Simulation summary

With r²SCAN+rVV10, we obtain for Sb2Se2S (R-3m, no. 166) a mean atomic volume of 26 Å^3/atom.
Calculations on Zr2Ga3 (Fdd2, no. 43) with r²SCAN yield a mean atomic volume of 18 Å^3/atom. In the lab, it shows a volume of 17.85 Å³/atom (diffraction).
With HSE, we obtain for HfZrV6Ge4 (Amm2, no. 38) (+2.4% isotropic strain within the (001) plane) a mean atomic volume of 16 Å^3/atom.
Calculations on AuZn2Pb (P4/mmm) with SCAN yield a mean atomic volume of 19 Å^3/atom.
Calculations on MgZnSn2Sb4 (P222_1, no. 17) (superlattice, 2/2 stacking) with r²SCAN yield a mean atomic volume of 33 Å^3/atom.
Calculations on AlTa3N6 (Cm, no. 8) with r²SCAN yield a mean atomic volume of 13 Å^3/atom.
With r²SCAN+U, we obtain for Ra2CuHgO4 (P4/mmm) a mean atomic volume of 19 Å^3/atom.
Calculations on Hf2S (P-3m1, no. 164) with r²SCAN-L yield a mean atomic volume of 19 Å^3/atom.
Calculations on Ti5SiSb3 (Cmcm, no. 63) with r²SCAN yield a mean atomic volume of 18 Å^3/atom.
With r²SCAN+rVV10, we obtain for NaZn2(HPO4)(PO4) (P-1, no. 2) a mean atomic volume of 13 Å^3/atom. In the lab, NaZn2(HPO4)(PO4) (P-1) shows a volume of 12.90 Å³/atom (297 K, diffraction).
Calculations on BaSr3Pd (I4mm) with HSE yield a mean atomic volume of 49 Å^3/atom.
With HSE12, we obtain for B1 YN a mean atomic volume of 15 Å^3/atom. As measured, it has a volume of 14.50 Å³/atom (diffraction).
Calculations on Y3Zn4Sn4 (Immm, no. 71) with r²SCAN yield a mean atomic volume of 23 Å^3/atom.
Calculations on NaMoO2 (R-3m, no. 166) with r²SCAN+U yield a mean atomic volume of 12 Å^3/atom.
Calculations on Cr3Zn (Pm-3n, no. 223) with r²SCAN yield a mean atomic volume of 14 Å^3/atom.
With r²SCAN, we obtain for Li5AgSe4 (C2/m, no. 12) a mean atomic volume of 22 Å^3/atom.